{"formula": "NaZnTeH", "sg": "R-3m, No. 166", "xc": "rev-vdW-DF2", "volume [Å³/atom]": 21.9}
{"formula": "Sr2Cu3O5", "sg": "Immm, No. 71", "case": "-0.75% equibiaxial strain in (001)", "xc": "PET-MAD-S 1.6 (machine-learned potential)", "volume [Å³/atom]": 12.2}
{"formula": "Pb4GeS4Se", "sg": "R3m", "xc": "LDA", "volume [Å³/atom]": 23.8}
{"formula": "cubic InN", "xc": "HSE06", "volume [Å³/atom]": 15.5, "observed": "InN (P63mc): volume = 15.39 Å³/atom (diffraction)"}
{"formula": "CaCu2GeSe4", "sg": "I-4, No. 82", "xc": "PET-OMat-S (machine-learned potential)", "volume [Å³/atom]": 25.1}
{"formula": "Bi2PdHfSe6", "sg": "P3", "xc": "r²SCAN+rVV10", "volume [Å³/atom]": 26.8}
{"formula": "Ni3Zn2Ga", "sg": "P4/mmm, No. 123", "xc": "r²SCAN", "volume [Å³/atom]": 11.7}
{"formula": "SrNi6Al6TiO18", "sg": "R-3", "xc": "HSE06", "volume [Å³/atom]": 9.5}
{"formula": "Mg3Se2S", "sg": "Cc, No. 9", "xc": "r²SCAN", "volume [Å³/atom]": 25.0}
{"formula": "W2Ta2C3", "sg": "C2/m, No. 12", "xc": "HSE03", "volume [Å³/atom]": 11.7}
{"formula": "Cs3SO4F", "sg": "P-43m, No. 215", "xc": "r²SCAN", "volume [Å³/atom]": 23.2}
{"formula": "VFeCoNi", "sg": "Pmmm, No. 47", "xc": "SevenNet-l3i5 (machine-learned potential)", "volume [Å³/atom]": 11.2}
{"formula": "Ra3Sc4O9", "sg": "R-3m", "xc": "r²SCAN", "volume [Å³/atom]": 14.8}
{"formula": "chalcopyrite BeSiN2", "sg": "I-42d, No. 122", "xc": "r²SCAN", "volume [Å³/atom]": 8.3, "observed": "BeSiN2 (Pna21): volume = 8.36 Å³/atom (diffraction)"}
{"formula": "Cl3F", "sg": "Cmc21, No. 36", "case": "P = 4 GPa", "xc": "rVV10", "volume [Å³/atom]": 19.3}
{"formula": "RhBi4Te", "sg": "C2/c, No. 15", "xc": "r²SCAN+rVV10", "volume [Å³/atom]": 29.1}
{"formula": "Ti4CrIn3", "sg": "P4/mmm, No. 123", "xc": "r²SCAN", "volume [Å³/atom]": 17.8}
{"formula": "In2Al3As5", "sg": "I-4m2", "xc": "r²SCAN", "volume [Å³/atom]": 24.9}
{"formula": "Nb3Ni3Rh2", "sg": "Pmmm, No. 47", "xc": "r²SCAN", "volume [Å³/atom]": 13.9}
{"formula": "elpasolite-type Cs2AgInF6", "xc": "r²SCAN", "volume [Å³/atom]": 18.6}
{"formula": "RbInTiF6", "sg": "Cm", "xc": "r²SCAN+U", "volume [Å³/atom]": 16.6}
{"formula": "Ag2La3In", "sg": "P4/mmm, No. 123", "xc": "r²SCAN", "volume [Å³/atom]": 28.8}
{"formula": "Nb2CSb MAX phase", "sg": "P63/mmc, No. 194", "xc": "r²SCAN", "volume [Å³/atom]": 16.0}
{"formula": "Ti2V2Al3", "sg": "Cmmm, No. 65", "xc": "r²SCAN", "volume [Å³/atom]": 15.1}
{"formula": "Tl2CdGeSe4", "sg": "I-42m", "xc": "rev-vdW-DF2", "volume [Å³/atom]": 28.0}
{"formula": "Na2BaNpF8", "sg": "I-4m2, No. 119", "xc": "r²SCAN+U", "volume [Å³/atom]": 15.5}
{"formula": "YAu2Al", "sg": "R-3m, No. 166", "xc": "r²SCAN", "volume [Å³/atom]": 20.2}
{"formula": "Cd3S2Te", "sg": "P-3m1, No. 164", "xc": "r²SCAN", "volume [Å³/atom]": 22.8}
{"formula": "MgSnTe2", "sg": "R-3m, No. 166", "xc": "PBEsol", "volume [Å³/atom]": 28.7}
{"formula": "Mg2GeSe4", "sg": "Fd-3m, No. 227", "case": "P = 3 GPa", "xc": "r²SCAN+D3(BJ)-ATM", "volume [Å³/atom]": 21.8}
{"formula": "hexagonal BN", "case": "-4.5% equibiaxial strain in (0001)", "xc": "GFN1-xTB (tight binding)", "volume [Å³/atom]": 8.5, "observed": "unstrained BN (P63/mmc): volume = 9.04 Å³/atom (diffraction)"}
{"formula": "ZrMo2N", "sg": "P4/nmm, No. 129", "xc": "r²SCAN", "volume [Å³/atom]": 14.0}